Compound	Symmetry	Case	measured	Theory	Remark	Result
potassium hexachloroniobate(V)	Cc	-	-	r2SCAN+rVV10	-	ρ 2.44 g/cm3; E_coh per atom 3.70 eV/atom
PrMn2Sb3O12	P2	-	-	DFT-r2SCAN	-	mean atomic volume 12.8 Å³/atom
half-Heusler ScAuSn	F-43m	-	volume 22.04 Å³/atom (diffraction)	PET-OMat-S+D3(BJ) (machine-learned potential)	-	mean atomic volume 22.2 Å³/atom
Lu3O4Br	P4/mmm	-	-	DFT-PBE	-	ρ 8.27 g/cm3; ΔE vs. competing phases 172 meV per atom; E_coh per atom 6.38 eV/atom
rock-salt LaS	Fm-3m	-	formation enthalpy -455 kJ/mol (298 K, thermochemical tables)	r2SCAN+rVV10	-	E_f -2.47 eV/atom
Be2SbI	I-42d	-	-	r2SCAN+rVV10	-	min ω_opt(Γ) 88 cm-1; ω_max(Γ) with LO–TO splitting 590 cm-1
ordered InP0.5Sb0.5	P-4m2	-	-	PBE+D3	-	mean atomic volume 30.8 Å³/atom
Li4PdCdGe2	R3m	-	-	DFT-r2SCAN	-	ρ 5.41 g/cm3; ΔE vs. competing phases 8 meV per atom; E_coh per atom 2.84 eV/atom; total DOS at the Fermi energy 0.27 per eV per atom
Lu3Ru3GeAs2	P3m1	-	-	DFT-r2SCAN	-	mean atomic volume 21.1 Å³/atom
scheelite-type PWO	I41/a	-	volume 14.87 Å³/atom (1 K, diffraction)	r2SCAN+rVV10	-	mean atomic volume 14.8 Å³/atom
Cu2Ge	P4/nmm	-	-	DFT-PBEsol	-	lowest Γ-point phonon frequency excluding acoustic modes (imaginary reported as negative) 78.03 cm-1
Ce3TiSb5	P63/mcm	-	-	DFT-r2SCAN	-	ρ 7.34 g/cm3; ΔE vs. competing phases -14 meV per atom; E_coh per atom 4.35 eV/atom; total DOS at the Fermi energy 0.52 per eV per atom
In2Ni	I4/mcm	-	-	DFT-PBEsol	-	lowest Γ-point phonon frequency excluding acoustic modes (imaginary reported as negative) 88.52 cm-1; phonon contribution to the basal-plane electrical resistivity at 300 K 8.836 μΩ·cm; phonon-limited electrical resistivity ρ_c at 300 K 14.48 μΩ·cm; electron-phonon interaction constant lambda 0.398; electron mean free path at 300 K 11.45 nm
TiWC	R3m	-	-	MACE-MPA-0 (machine-learned potential)	doubtful: the cell is unstable against strain in DFT	arithmetic mean of the Voigt and Reuss shear moduli 37.80 GPa; isotropic Young's modulus in the Voigt–Reuss–Hill (VRH) scheme 107.1 GPa; C11 382.6 GPa; C12 168.1 GPa; C13 133.0 GPa; C33 320.8 GPa
Rb2CuInCl6	Fm-3m	-	-	HSEsol	-	calculated smallest direct band-gap energy E_g,dir 1.37 eV; ρ 3.71 g/cm3; ΔE vs. competing phases 16 meV per atom
Cs2ReOF4	P4/mmm	-	-	DFT-PBE	-	site magnetic moment (max.) 1.04 μ_B; magnetisation μ_0M 0.00 T; FM stabilisation energy against the most favourable competing order -153 meV per magnetic atom
rubidium tribromide	R-3m	-	-	DFT-HSE06	-	calculated smallest direct band-gap energy E_g,dir 3.59 eV
Pb3ScF9	R-3	-	-	r2SCAN+rVV10	without LO-TO splitting	top zone-centre optical mode 516 cm-1
trivanadium pentoxide	Cc	-	V3O5 (P2/c): formation enthalpy -465 kcal/mol (298 K)	r2SCAN+U	-	E_f -2.52 eV/atom
Ba2Cd(CN)6	C2	-	-	DFT-r2SCAN	-	ρ 2.83 g/cm3; ΔE vs. competing phases 326 meV per atom; E_coh per atom 5.49 eV/atom
KBrCl4	P-1	-	-	DFT-r2SCAN	-	ρ 2.30 g/cm3; ΔE vs. competing phases 29 meV per atom; E_coh per atom 2.04 eV/atom
RuAsPo	P21/c	-	-	DFT-HSE06	-	calculated band gap E_g 1.08 eV
tantalum disulfide	R-3m	P at the S position (site 1 of 2), on 1 of 16 sublattice sites	-	PBE+D3(BJ)	-	DOS within ~0.4 eV of E_F 0.432 states/eV per atom
MgWB4	Cmmm	-	-	DFT-r2SCAN	-	ρ 7.12 g/cm3; ΔE vs. competing phases 140 meV per atom; E_coh per atom 5.91 eV/atom; total DOS at the Fermi energy 0.09 per eV per atom